rhombohedral NiS2 (R-3m) / r2SCAN+D3(BJ) (remark: doubtful: it relaxed to a cell whose proportions differ from the given one's by over 8%) / volume: 18 Å³/atom [observed: NiS2 (Pa-3): volume 15.33 Å³/atom (diffraction)]
rhombohedral Ti4IrNi3 (R-3m), +1.6% biaxial strain in the (0001) plane / SOGGA / volume: 14 Å³/atom
monoclinic Ca2HfSnO6 (P2_1/c) / r2SCAN meta-GGA / elastic constant (C11): 276 GPa / elastic constant (C12): 124 GPa / elastic constant (C13): 95.2 GPa / elastic constant (C22): 315 GPa / elastic constant (C23): 97.5 GPa / elastic constant (C33): 304 GPa
orthorhombic NbCuZnGa (Pmmm) / r2SCAN meta-GGA / mean Bader basin volume (Nb): 14.9 Å³ / mean Bader basin volume (Cu): 14.0 Å³ / mean Bader basin volume (Zn): 13.8 Å³ / mean Bader basin volume (Ga): 15.4 Å³
hexagonal Zr5Al3C (21-31) surface (P6_3/mcm) / r2SCAN meta-GGA / surface energy: 1.9 J/m2
orthorhombic RbAuO2 (Pmmm) / HSE06 hybrid DFT / calculated least direct gap: 3.35 eV
monoclinic VMn2 (C2/m) / DFT-LDA (remark: doubtful: it includes the strain energy of another functional's geometry) / formation energy: 0.4 eV/atom
orthorhombic LaS2 / r2SCAN meta-GGA / elastic constant (C44): 33.9 GPa / elastic constant (C55): 48.1 GPa / elastic constant (C66): 35.1 GPa
tetragonal La2Cu3GaAl4 (P-4m2) / r2SCAN meta-GGA (remark: metallic, and in good metals electrons carry most of the heat) / bulk over shear modulus: 1.80 / longitudinal sound speed: 5.21 km/s / transverse sound speed: 2.94 km/s / mean sound speed: 3.27 km/s / Debye temperature: 365 K / minimum lattice thermal conductivity: 0.87 W/(m K)
AgNiSe2 (P63/mmc) / r2SCAN meta-GGA / resistivity times mean free path along worst axis: 565 ×10⁻¹⁶ Ω m²
Y3Cu (Pnma) / r2SCAN meta-GGA / field gradient Vzz (Cu): 5.44 ×10²¹ V/m² / field gradient's asymmetry (Cu): 0.20 / quadrupole coupling size (Cu): 29.0 MHz / highest NQR line (Cu): 14.6 MHz
hexagonal TiBr2 (P6_3mc) / HSE06 hybrid DFT / calculated least direct gap: 2.78 eV